First-principles data

[HSE06 hybrid DFT] LuPdAs [P6̄2m]: theoretical E_g = 0.00 eV
[r2SCAN meta-GGA] Pd₄In₃ [I4/mmm], on the lattice of Ag4In3: theoretical E_g = 0.00 eV
[HSE06 hybrid DFT] ZnScGaO4 [Imma]: theoretical E_g = 4.48 eV
[HSE06 hybrid DFT] HfW2VC4 [P4/mmm], on the lattice of HfTa2VC4: theoretical E_g = 0.00 eV
[HSE06 hybrid DFT] Ba₂InOsO₆ [Fm3̄m]: theoretical E_g = 2.41 eV
[HSE06 hybrid DFT] SrCr₂O₄ [Pnma]: theoretical E_g = 3.88 eV
[HSE03] RbCrF6 [R-3] (remark: doubtful): theoretical E_g = 2.62 eV
[HSE06 hybrid DFT] BaCo2V2O8 [I41/acd]: theoretical E_g = 3.81 eV
[HSE06 hybrid DFT] W₃VSi₂C₆ [P3m1], at 5 GPa: theoretical E_g = 0.00 eV
[HSE06 hybrid DFT] C5H9NO4 [Ibam]: theoretical E_g = 5.18 eV
[HSE06 hybrid DFT] Cd₆Te₃S₂Se [Cm]: theoretical E_g = 1.46 eV
[G0W0 with spin-orbit coupling] cubic BaZrO3 [Pm-3m]: theoretical E_g = 5.13 eV [experiment: band gap 5.0 eV (perovskite, powder, optical spectroscopy)]
[HSE06 hybrid DFT] Ti₅Pt₄NiGe₅ [R3m]: theoretical E_g = 1.22 eV
[HSE06 hybrid DFT] Hf₃VO₈ [R3̄m]: theoretical E_g = 0.00 eV
[HSEsol] HfZr3Sn4O12 [P1]: theoretical E_g = 2.67 eV
[HSE06 hybrid DFT] Bi₂GeO₅ [Cmc2₁]: theoretical E_g = 3.87 eV [experiment: Bi2GeO5 (orthorhombic, Cmc21): optical gap 3.35 eV (powder, nanostructure, from absorption edge near 370 nm, nanosheet microflowers, UV-vis diffuse reflectance)]